Computed values

Formula & Space group & Case & observed & Theory & Remark & Atomic volume [Å^3/atom] \\
\hline
CdSn$_4$SeTe$_4$ & I4mm & - & - & DFT-HSE06 & - & 30.4 \\
Nb3V2Ge3C & P63/mcm & - & - & r2SCAN+rVV10 & - & 14.2 \\
RbKTe & Pnma & - & - & r2SCAN+rVV10 & - & 42.1 \\
Ba$_3$Lu$_2$IrO$_9$ & P$\bar{3}$m1 & - & - & DFT-r2SCAN & - & 14.9 \\
LaNi$_2$P$_2$ & I4/mmm & at 5 GPa & LaNi2P2 (I4/mmm) at ambient pressure: volume = 15.47 Å³/atom (diffraction) & DFT (LDA) & - & 14.2 \\
NbRhCo$_4$ & F$\bar{4}$3m & - & - & r2SCAN+rVV10 & - & 12.3 \\
Au$_3$Zn$_5$ & C2/m & - & - & DFT-r2SCAN & - & 15.8 \\
BaN$_4$ & Pmmn & - & - & DFT-r2SCAN & - & 18.6 \\
tetragonal diplatinum silicide & - & +3.6% biaxial strain in the (100) plane & unstrained Pt2Si (I4/mmm): volume = 15.49 Å³/atom (diffraction) & SCAN+rVV10 & - & 15.3 \\
K2Pb2Te2S & C2/m & - & - & r2SCAN+rVV10 & - & 36.8 \\
monoclinic potassium hexachlorotellurate & - & - & K2TeCl6 (Fm-3m): volume = 28.96 Å³/atom (diffraction) & r2SCAN+rVV10 & - & 28.4 \\
MgCoGa$_2$ & P2$_1$/c & - & - & DFT-PBEsol & - & 14.8 \\
Sn$_2$Ta$_2$O$_9$ & P2/m & - & - & DFT-r2SCAN & - & 13.8 \\
Y2AlAg & Fm-3m & - & - & DFT-PBEsol & - & 23.3 \\
CuSi$_{26}$C$_{27}$ & F$\bar{4}$3m & - & - & DFT-r2SCAN & - & 10.4 \\
FePtNi10 & C2/m & -2.4% uniaxial strain along [010] & - & DFT-PBEsol & - & 10.9 \\
TiVMoTe$_6$ & Cm & - & - & BEEF-vdW & - & 27.3 \\
CsKNa$_2$Te$_2$ & P4mm & - & - & WC & - & 37.2 \\
tetragonal UPd₂Ge₂ & I4/mmm & - & - & PET-OMat-S (machine-learned potential) & not the ground state & 18.4 \\
La$_3$Co$_2$N$_6$ & I4/mmm & - & - & DFT-PBEsol & - & 12.7 \\
RbKGeTeSe$_2$ & C2/m & - & - & r2SCAN+rVV10 & - & 35.0 \\
LiCeAgSe3 & P21/m & - & - & DFT-r2SCAN & - & 22.0 \\
Ga$_2$Ti$_7$O$_6$ & C2/m & - & - & DFT-r2SCAN & - & 11.8 \\
MnPdCuAu & I$\bar{4}$m2 & - & - & DFT-r2SCAN & - & 14.6 \\